| compound | space group | system | measured | theory | volume per atom [Å^3/atom] |
|---|---|---|---|---|---|
| BaZnO2 | P3_121 | - | volume = 17.00 Å³/atom (diffraction) | DFT (r2SCAN) | 17 |
| SrAuSb | P-6m2 | uniaxially strained by -0.8% along [11-20] | unstrained SrAuSb (P63/mmc): volume = 27.40 Å³/atom (diffraction) | hybrid DFT (HSE06) | 28 |
| KBaB5O9 | P2_1/c | - | volume = 12.29 Å³/atom (296 K, diffraction) | DFT (r2SCAN) | 12 |
| Y2Ru2Ge2C | C2/m | - | - | DFT (r2SCAN) | 17 |
| In2AsSb | Pmn21 | - | - | MACE-MPA-0 (machine-learned potential) | 33 |
| ScPdIn | P-62m | - | - | DFT (r2SCAN) | 19 |
| SrInSn4 | C2/m | - | - | HISS | 29 |
| Ba2ScTaO6 | P4/mmm | - | - | DFT-PBEsol | 14 |
| SrCu3S2O2 | Amm2 | - | - | r2SCAN+D3(BJ)-ATM | 17 |
| Cu3SiTe4 | I-42m | - | - | DFT (r2SCAN) | 26 |
| Ba7Ga(BO3)6 | R-3 | - | - | DFT (r2SCAN) | 15 |
| Ta4Mo3 | I4/mmm | -2% uniaxial strain along [100] | - | PET-MAD-S 1.6 (machine-learned potential) | 17 |